Simulation summary

* orthorhombic Sr3Si5 (Fdd2, orthorhombic): r²SCAN position of the reflectivity dip 460 nm, reflectance at the dip 38 %
* orthorhombic Cu2CdSnTe2Se2 (Fmm2, orthorhombic), neutral Se monovacancy, Se-rich chemical potentials: r²SCAN+rVV10 defect formation enthalpy ΔHf 2.06 eV
* F-43m SiC(110) on Pm-3m CsAu(110): r²SCAN+rVV10 separation work 1.09 J m⁻², shortest nearest-neighbor distance across the interface 2.41 Å, potential step due to the interface dipole 2.82 eV
* tetragonal K5LaBi4Te10 (I41/a, tetragonal), neutral Te monovacancy, Te-rich chemical potentials: r²SCAN+rVV10 defect formation enthalpy ΔHf 2.22 eV
* scheelite scandium orthovanadate: HSE06 calculated widest band gap in the vicinity of the Fermi level 3.980 eV, calculated ε(lowest unoccupied) − ε(highest occupied) 3.980 eV; vs expt.: ScVO4 (I41/amd): optical gap 3.49 eV (77 K, lowest band of the luminescence excitation spectrum)
* triclinic Na2TlHgF8 (P-1, triclinic): r²SCAN Na-site Vzz 0.36 ×10²¹ V/m², EFG asymmetry parameter η at the Na site 0.64, absolute value of eQV_zz/h at the sodium nucleus 0.897 MHz, maximum sodium nuclear quadrupole resonance (NQR) frequency 0.478 MHz, Tl-site Vzz 39.0 ×10²¹ V/m², EFG asymmetry parameter η at the Tl site 0.59
* Nb2Rh2In (I4/mmm): LDA D(E) averaged from about 0.2 eV below to about 0.2 eV above EF 0.937 states/eV per atom
* CdSeO4 (Pmn21): r²SCAN energy spacing of the two uppermost valence bands 0.00 eV